YbMg2Bi2 (trigonal CaAl2Si2-type, P-3m1, Z = 1, 300 K, powder XRD) by measurement -> cell volume V 147.9 Å³
PbBi2Te4 (R-3m, hexagonal axes, 21 atoms per cell, powder X-ray diffraction) by measurement -> cell volume V 712 Å³
BiVO4 (dreyerite, zircon type, I41/amd, 24 atoms per cell) by measurement -> cell volume V 344.4 Å³
LiO2 (Pnnm, 6 atoms per cell, diffraction) by measurement -> cell volume V 57.65 Å³
Al2Pu (MgCu2 type, Fd-3m, 24 atoms per cell, Pu-rich) by measurement -> cell volume V 481.9 Å³
Tl2Ca3Ba2Cu4O12 (2324-phase, I4/mmm, 46 atoms per cell, single crystal, nominal formula, oxygen content not determined; analysed cations Tl2.1Ca2.6Ba2Cu3.8, X-ray diffraction) by measurement -> cell volume V 622.5 Å³
Cs3Sb2I9 (P-3m1, Z = 1, diffraction) by measurement -> cell volume V 644.5 Å³
CoFe2O4 (spinel, Fd-3m, 56 atoms per cell, powder, X-ray diffraction) by measurement -> cell volume V 591.6 Å³
HgBa2CaCu2O6 (Hg-1212, P4/mmm, Z = 1, nominal formula, 6% occupied extra oxygen site) by measurement -> cell volume V 189 Å³
LiFePO4 (olivine, Pnma, Z = 4, single crystal, 300 K, Pnma setting, powder XRD) by measurement -> cell volume V 291 Å³
Mn3SnN (Pm-3m, 5 atoms per cell, 295 K) by measurement -> cell volume V 66.85 Å³
Nb2O5 (C2/c, Z = 4, diffraction) by measurement -> cell volume V 333.6 Å³
AsClOF8 (Pna21, Z = 4, 100 K, diffraction) by measurement -> cell volume V 620 Å³
Ag5C6O11N3H8S2 (C2/m, Z = 4, 295 K, diffraction) by measurement -> cell volume V 1592 Å³
TiN (cubic, Fm-3m, Z = 4, 298 K) by measurement -> cell volume V 76.55 Å³
Ba2FeReO6 (rock-salt-ordered double perovskite, Fm-3m, Z = 4) by measurement -> cell volume V 521.9 Å³
CsIO4 (Pnma, Z = 4, diffraction) by measurement -> cell volume V 508.7 Å³
AuMnSb (C1_b half-Heusler, F-43m, Z = 4, 298 K) by measurement -> cell volume V 259.3 Å³
GeAs (tetragonal high-pressure phase (distorted NaCl), quenched, I4mm, 4 atoms per cell, X-ray precession photographs) by measurement -> cell volume V 80.49 Å³
CeTlPd (P-62m, Z = 3, diffraction) by measurement -> cell volume V 211 Å³
ScAlZn2O5 ((1,2)-type, P63/mmc, Z = 2) by measurement -> cell volume V 202.8 Å³
C9H4N2O (C2/m, Z = 4, 296 K, diffraction) by measurement -> cell volume V 642.6 Å³
Cu2H12C5Br3N (P-1, 46 atoms per cell, 173 K, diffraction) by measurement -> cell volume V 540 Å³
C3H5NCl (C2/c, Z = 8, 100 K, diffraction) by measurement -> cell volume V 833.9 Å³